First-principles data

Fe₂CaNaSi₄O₁₂ in No. 1 by r2SCAN+U → V/N 11 A^3/atom
Zn₄CdSe₄Te in No. 44, at 1 GPa by PBEsol → V/N 24 A^3/atom
AlTi in No. 8 by r2SCAN → V/N 16 A^3/atom
SrSbAsO6 in P312 by r2SCAN → V/N 14 A^3/atom
Al₂GaInSb₄ in No. 8 by r2SCAN+D3(BJ)-ATM → V/N 30 A^3/atom
1T-GeS₂ in No. 164 by vdW-DF-cx → V/N 20 A^3/atom [experiment: GeS2 (I-42d): volume = 22.88 Å³/atom (diffraction)]
Ga₂AgRh₃ in No. 10 by r2SCAN → V/N 14 A^3/atom
AlZrHf in No. 12, 2 + 2 superlattice by HSE06 → V/N 20 A^3/atom
TeO₂ in No. 5, +1.5% biaxial strain in the (100) plane by r2SCAN → V/N 16 A^3/atom [experiment: unstrained TeO2 (P41212): volume = 14.66 Å³/atom (diffraction)]
Na2GeMoN4 in I-4 by PBEsol → V/N 14 A^3/atom
SmRu2Si2 in I4/mmm by r2SCAN → V/N 17 A^3/atom
ScGe₃BiTe₆ in No. 160 by rev-vdW-DF2 → V/N 30 A^3/atom